Cr (Im-3m): theory against experiment

Transverse speed of sound: calculated: BLYP 3.9 km/s; PET-MAD-S 1.6 (machine-learned potential) 4.04 km/s; PBEsol 4.164 km/s; optB86b-vdW 4.18 km/s; r2SCAN+D3 4.33 km/s; SevenNet-l3i5 (machine-learned potential) 3.434 km/s; LDA 4.098 km/s; PBE 4.116 km/s; r2SCAN+D4 4.31 km/s; AM05 4.2 km/s; r2SCAN 4.28 km/s; vdW-DF-cx 4.18 km/s; PET-OMAD-S (machine-learned potential) 3.456 km/s; vdW-DF2 3.99 km/s | expt.: 4.03 km/s (polycrystal, 293 K); 3999 m/s, or 3.999 km/s (bcc, polycrystal)
Young's modulus: calculated: r2SCAN 266 GPa; BEEF-vdW 295 GPa; OFR2 317 GPa; optB88-vdW 308 GPa; r2SCAN+D3 279 GPa; PBE 326.1 GPa; optB86b-vdW 328 GPa; LDA 350.7 GPa; MACE-MPA-0 (machine-learned potential) 334.4 GPa; HSE06 219 GPa; PET-OMAD-S (machine-learned potential) 247.6 GPa; PBEsol 347.6 GPa; PET-MAD-S 1.6 (machine-learned potential) 292.6 GPa; MEAM (force field) 306.6 GPa | expt.: 279 GPa (300 K, bulk); 289 GPa (293 K); 290 GPa (bcc); 279.1 GPa (293 K)
Heat capacity at 300 K: calculated: PBE 22.75 J/(K mol Cr); PBEsol 22.54 J/(K mol Cr); PET-OMAD-S (machine-learned potential) 22.48 J/(K mol Cr); r2SCAN 22.41 J/(K mol Cr) | expt.: 24 J/(mol K) (heat capacity, bcc, 293 K); 23.35 J/(mol K) (heat capacity, A2 (bcc), 298 K); 23.3 J/(mol K) (heat capacity, bcc, 298 K)
C12: calculated: PBE 142.3 GPa; rVV10 91 GPa; r2SCAN+D3 8 GPa; PET-MAD-S 1.6 (machine-learned potential) 38.14 GPa; r2SCAN 147.6 GPa; HSE06 21 GPa; vdW-DF3-opt2 91.8 GPa; PBE+D3 86.5 GPa; vdW-DF-cx 93.6 GPa; r2SCANh 26.1 GPa; PBEsol 156.9 GPa; RPBE 24.8 GPa; LDA 168 GPa; r2SCAN0 18.6 GPa | expt.: 66 GPa (single crystal); 67.8 GPa (single crystal, 300 K)
Debye temperature: calculated: vdW-DF2 562 K; HSE06 547 K; r2SCAN 614.9 K; PET-MAD-S 1.6 (machine-learned potential) 588.5 K; vdW-DF3-opt2 603 K; RPBE 580 K; vdW-DF-cx 610 K; OFR2 615 K; BLYP 550 K; HSE06+D3 600 K; PBE 604 K; B3LYP 535 K; LDA 616 K; PBEsol 617 K | expt.: 606 K (compiled low-temperature limit); 630 K (compiled low-temperature limit); 600 K (bulk value, not surface)
Entropy at 300 K: calculated: PBE 22.8 J/(K mol Cr); r2SCAN 21.84 J/(K mol Cr); PET-OMAD-S (machine-learned potential) 22.98 J/(K mol Cr); PBEsol 22.1 J/(K mol Cr) | expt.: 23.8 J/(mol K) (standard entropy, 298.15 K, evaluated compilation)